DFT results

## C$_{16}$H$_{19}$BrN$_{2}$O in P-1, no. 2
HSE06 results
calculated E$_{g}$^dir: 4.28 eV
calculated E$_{g}$^SOC: 4.22 eV

## NaLuTe$_{2}$ in R-3m, no. 166
HSE06 results
calculated E$_{g}$^dir: 3.22 eV
calculated E$_{g}$^SOC: 1.54 eV
calculated lowest direct energy gap with spin–orbit effects: 2.79 eV

## La$_{2}$NiCoO$_{6}$ in R-3, no. 148
HSE06 results
calculated E$_{g}$^dir: 1.91 eV

## Bi$_{2}$TeSeBr$_{2}$ in P3m1, no. 156
r²SCAN+rVV10 results
calculated E$_{g}$^dir: 1.32 eV
calculated E$_{g}$^SOC: 0.42 eV

## BaAg$_{2}$SnS$_{4}$ in I222, no. 23
rVV10 results
calculated E$_{g}$^dir: 0.82 eV

## BaSi$_{7}$P$_{10}$ in P1, no. 1
HSE06 results
calculated E$_{g}$^dir: 1.49 eV
calculated E$_{g}$^SOC: 1.38 eV

## Cs5SiBiAs2 in Pnma
r2SCAN results
calculated E$_{g}$^dir: 0.81 eV

## Ba$_{2}$YGaTe$_{5}$ in Cmc2$_{1}$, no. 36, on the r2SCAN+rVV10 structure
HISS results
calculated E$_{g}$^dir: 1.30 eV
experiment: band gap = 1.08 eV (powder, diffuse reflectance)